crystal	space group	case	experimental value	functional	remark	result
hexagonal La3CuSiS7	P6_3	P substitutional on S	-	r2SCAN	-	width of the acceptor-related luminescence band at room temperature 0.42 eV; defect Huang-Rhys factor S 18.1
Mn3Pt12Cu	P4/mmm	-	-	rev-vdW-DF2	-	N(E) within ~0.4 eV of EF 0.899 states/eV per atom; electron spin polarization in an energy window around EF 18.85 %; max. atomic spin moment ms 3.717 Bohr magnetons
amorphous As42S58	-	-	-	r2SCAN+rVV10	a learned potential made the glass	gravimetric density 3.158 g/cm³; elastic modulus (E) 14.873 GPa; average coordination number 2.410; average bond length d_avg 2.293 Å; formation energy per atom -0.066 eV per atom
monoclinic KN2SO2F5	P2_1/m	-	-	r2SCAN+rVV10	-	Vzz at the K nucleus 0.45 ×10²¹ V/m²; K-site field-gradient asymmetry parameter 0.43; magnitude of e²qQ/h at the K site 0.653 MHz; highest-frequency K NQR line 0.336 MHz; Vzz at the S nucleus -7.92 ×10²¹ V/m²; S-site field-gradient asymmetry parameter 0.05
LaVxTi1−xO3 (x = 0.125)	P2_1/c	substitutionally disordered alloy	-	HSE06	-	computed E_gap 1.43 eV
monoclinic RbTaO3	-	Cl substitutional on O, 4i position, fractional coordinates 0.33, 0, 0.91	-	r2SCAN with HSE06 band edges	-	ZPL for capture of a valence-band hole (initial charge state 0) 4.25 eV; relaxation energy E_rel (hole capture, initial charge 0) 1.05 eV; average phonon energy for hole capture in charge state 0 75 meV; lower bound on the Huang–Rhys factor S for hole capture in charge state 0 14.0; classical hole capture barrier (q = 0) 2.44 eV; photoluminescence peak energy for radiative recombination of a valence-band hole with the defect in charge state 0 3.20 eV
orthorhombic Nb2FeB2	Cmmm	-	-	r2SCAN	-	Vzz at the Nb nucleus -2.40 ×10²¹ V/m²; Nb-site field-gradient asymmetry parameter 0.17; magnitude of e²qQ/h at the Nb site 18.6 MHz; highest-frequency Nb NQR line 3.09 MHz; Vzz at the Fe nucleus 0.11 ×10²¹ V/m²; Fe-site field-gradient asymmetry parameter 0.48
monoclinic AlTaO4	P2_1/c	-	AlTaO4 (C2/m): volume = 11.73 Å³/atom (diffraction)	PBEsol	-	atomic volume 10.1 Å3/atom
orthorhombic Pd3Sb	Pmmn	-	-	r2SCAN	-	bare conduction-electron plasma energy Ep 5.34 eV; minimum Drude plasma frequency over polarization directions 4.14 eV; plasmonic quality factor −ε1/ε2 at 633 nm 0.23; solar absorptance of an opaque sample 38 %; T_vis of a 10 nm film 31 %; hyperbolic window width 0.00 eV
rhombohedral Zr2Nb2C3	R-3m	-	-	r2SCAN	-	enthalpy of formation -0.82 eV per atom
film of tetragonal FeGa3(001) on orthorhombic ZnCl2(010)	-	-	-	r2SCAN+rVV10	-	interface separation energy 1.06 J m⁻²; minimum distance across the interface d_min 2.33 Å; interface dipole Δ -0.221 eV
CdZn3S3Se	P3m1	-	-	DD-r2SCANH	-	computed widest gap in the density of states around EF 2.324 eV; computed E_LUMO − E_HOMO 2.324 eV
Sr2YAsO6	R-3	-	-	r2SCAN shifted to the HSE06 gap	-	ordinary refractive index at 589 nm 1.92; nc(589 nm) 1.90
monoclinic Hg2P3Cl	C2/c	S substitutional on Cl	-	HSE06	-	charge-state transition level (+1/−1) referenced to the VBM 0.81 eV; charge-state transition level (+1/−1) under the CBM 0.93 eV
tetragonal LiAgAl2Se4	I-4	-	-	r2SCAN	-	dE_g/dP 85.6 meV/GPa; computed band-gap deformation potential dE_g/d ln V -4.15 eV; computed change in the smallest direct energy gap per unit volumetric strain -4.15 eV; bulk modulus B 48.5 GPa
tetragonal CaInSe2	P4/mmm	-	-	r2SCAN+rVV10	-	atomic volume 25.4 Å3/atom
monoclinic Mg2Mn3VS8	C2/m	-	-	r2SCAN	-	computed E_gap 0.09 eV
monoclinic MgCrCl4	C2/c	-	-	r2SCAN+U+rVV10 shifted to the HSE06 gap	-	long-wavelength refractive index 1.75; ε∞ 3.07; index of refraction at 589 nm 1.78; birefringence Δn at long wavelengths 0.058; optical birefringence at 589 nm 0.068; νd 36
GdY7O12	I212121	-	-	r2SCAN	-	electron occupation of the 2p subshell per oxygen atom 4.9; occupied O 2p band centre relative to the VBM -1.49 eV
half-Heusler HfPdSn	F-43m	-	-	r2SCAN	signs depend on the cell's orientation	piezo coefficient d14 1.7 pC/N
LiH2PO4	Pna21	-	-	r2SCAN	-	root-mean-square displacement of Li along one axis at 0 K 0.082 Å; root-mean-square displacement of H along one axis at 0 K 0.128 Å; root-mean-square displacement of P along one axis at 0 K 0.047 Å; root-mean-square displacement of O along one axis at 0 K 0.066 Å
monoclinic HfO2	-	P substitutional on Hf	-	HSE06	-	charge-state transition level (+1/−1) referenced to the VBM 3.11 eV; charge-state transition level (+1/−1) under the CBM 2.60 eV
trigonal ZrSn2S6	P-31c	-	-	PET-OMat-S+D3(BJ) (machine-learned potential)	-	atomic volume 22.5 Å3/atom
trigonal MgCd5As2Cl6	P-3m1	-	-	HSE06	-	computed E_gap 2.69 eV
orthorhombic K2Ge3As3	Pnnm	-	-	r2SCAN+rVV10 shifted to the HSE06 gap	-	computed optical absorption onset relative to Eg 0.08 eV; E_onset (direct absorption, α = 10/μm) 2.40 eV; absorption coefficient at 589 nm from direct transitions 4.2 per μm; theoretical maximum power conversion efficiency of a 0.5 μm thick solar cell from direct absorption 23.7 %
monoclinic Pt8Cu2Ga	C2/m	-	-	r2SCAN	-	atomic volume 14.6 Å3/atom
tetragonal Fe4CoPt2Ga(113) surface	P4/mmm	-	-	r2SCAN	-	surface formation energy 1.99 J m⁻²
triclinic K14AgBiO4(PO4)4	P1	-	-	r2SCAN	-	volumetric mass density 3.16 g/cm³; signed distance to the hull of all other phases (positive above) 45 meV per atom; atomization energy per atom 4.27 eV per atom
orthorhombic CoBiS	Pmn2_1	+2.25% isotropic strain within the (010) plane	-	HSE06	-	lowest Γ-point phonon frequency excluding acoustic modes (imaginary reported as negative) 86.67 cm-1
BaPbF6	R-3m	-	volume = 15.08 Å³/atom (diffraction)	r2SCAN	-	atomic volume 15.8 Å3/atom
C12H9Cl2N5OZn2	C2/c	-	-	r2SCAN+rVV10	-	electron occupation of the 3d subshell per zinc atom 9.9; occupied Zn 3d band centre relative to the VBM -4.48 eV; electron occupation of the 2p subshell per carbon atom 2.7; occupied C 2p band centre relative to the VBM -4.97 eV; electron occupation of the 2p subshell per oxygen atom 5.3; occupied O 2p band centre relative to the VBM -2.64 eV
orthorhombic Nb12VSn3	Pmmm	-	-	r2SCAN	metallic, and in good metals electrons carry most of the heat	K/G 2.66; compressional wave velocity 5.46 km s⁻¹; transverse wave speed cT 2.73 km s⁻¹; Debye-averaged speed of sound 3.07 km s⁻¹; Debye temperature θD 346 K; minimum phonon thermal conductivity 0.88 W/(m K)